Simulation summary

r2SCAN meta-GGA predicts that LaCrGe3 (P6_3/mmc) has a volumetric expansion from zero-point vibrations relative to the static lattice of 0.52 % of volume, an average atomic volume at 300 K of 20.10 Å3/atom, a theoretical density at a temperature of 300 K of 6.76 g/cm^3, a static-lattice bulk modulus of 75 GPa, a 0 K bulk modulus of 73 GPa and a 300 K bulk modulus of 70 GPa. Measurements on it find a volume of 19.20 Å³/atom (295 K, diffraction).